r2SCAN shifted to the HSE06 gap run on B1 Cu1 F5 (space group P4/n) finished: refractive index at long wavelengths = 1.44, electronic permittivity = 2.08, refractive index at 589 nm = 1.45, birefringence at long wavelengths = 0.110, birefringence at 589 nm = 0.121, Abbe number = 63
r2SCAN+rVV10 shifted to the HSE06 gap run on La1 Sb3 Te6 (space group P2_1/m) finished: refractive index at long wavelengths = 4.17, electronic permittivity = 17.4, refractive index at 589 nm = 4.99, birefringence at long wavelengths = 0.143, birefringence at 589 nm = 0.328, onset of direct absorption at 1 per μm = 1.06 eV
r2SCAN+rVV10 shifted to the HSE06 gap run on Zr(HPO4)2·H2O (space group P21/c) finished: refractive index at long wavelengths = 1.63, electronic permittivity = 2.67, refractive index at 589 nm = 1.65, birefringence at long wavelengths = 0.027, birefringence at 589 nm = 0.029, Abbe number = 58
r2SCAN+rVV10 shifted to the HSE06 gap run on I6 Na2 Pu1 Rb1 (space group R3) finished: refractive index at long wavelengths = 1.80, electronic permittivity = 3.25, refractive index at 589 nm = 1.84, birefringence at long wavelengths = 0.008, birefringence at 589 nm = 0.009, Abbe number = 27
r2SCAN shifted to the HSE06 gap run on Er4(Te4O10)(SO4)4 (space group P-1) finished: refractive index at long wavelengths = 1.77, electronic permittivity = 3.14, refractive index at 589 nm = 1.80, birefringence at long wavelengths = 0.090, birefringence at 589 nm = 0.102, Abbe number = 41
r2SCAN shifted to the HSE06 gap run on Ba2YNbO6 (space group Fm-3m) finished: refractive index at long wavelengths = 2.05, electronic permittivity = 4.21, refractive index at 589 nm = 2.10, Abbe number = 31, onset of direct absorption at 1 per μm = 4.77 eV, computed onset above band gap = 0.26 eV
r2SCAN shifted to the HSE06 gap run on yttrium oxycarbonate (space group Cmcm) finished: refractive index at long wavelengths = 1.83, electronic permittivity = 3.34, refractive index at 589 nm = 1.85, birefringence at long wavelengths = 0.095, birefringence at 589 nm = 0.100, Abbe number = 54
r2SCAN shifted to the HSE06 gap run on red lead (space group P4_2/mbc) finished: refractive index at long wavelengths = 2.26, electronic permittivity = 5.12, refractive index at 589 nm = 2.47, birefringence at long wavelengths = 0.008, birefringence at 589 nm = 0.103, onset of direct absorption at 1 per μm = 2.18 eV; vs measured: refractive index = 2.42 (at 671 nm, mineralogical index in lithium light), size of the birefringence = 0.01 (tetragonal, at 589 nm)
r2SCAN+rVV10 shifted to the HSE06 gap run on lead selenide (space group I4/mmm) finished: refractive index at long wavelengths = 3.59, electronic permittivity = 12.9, refractive index at 589 nm = 4.77, birefringence at long wavelengths = 0.598, birefringence at 589 nm = 1.584, onset of direct absorption at 1 per μm = 1.68 eV; vs measured: PbSe (Fm-3m): refractive index = 4.7 (at 10600 nm, 298 K); PbSe (cubic, Fm-3m): electronic permittivity = 24
r2SCAN shifted to the HSE06 gap+SOC run on Ba2 Bi1 Ga1 O1 (space group P2_1/m) finished: refractive index at long wavelengths = 3.50, electronic permittivity = 12.2, refractive index at 589 nm = 3.39, birefringence at long wavelengths = 1.003, birefringence at 589 nm = 0.990, onset of direct absorption at 1 per μm = 0.51 eV
r2SCAN+rVV10 shifted to the HSE06 gap run on Na2S·5H2O (space group Cmcm) finished: refractive index at long wavelengths = 1.62, electronic permittivity = 2.63, refractive index at 589 nm = 1.65, birefringence at long wavelengths = 0.051, birefringence at 589 nm = 0.057, Abbe number = 32
r2SCAN shifted to the HSE06 gap run on KGd(CO3)2 (space group C2/c) finished: refractive index at long wavelengths = 1.64, electronic permittivity = 2.68, refractive index at 589 nm = 1.65, birefringence at long wavelengths = 0.120, birefringence at 589 nm = 0.125, Abbe number = 63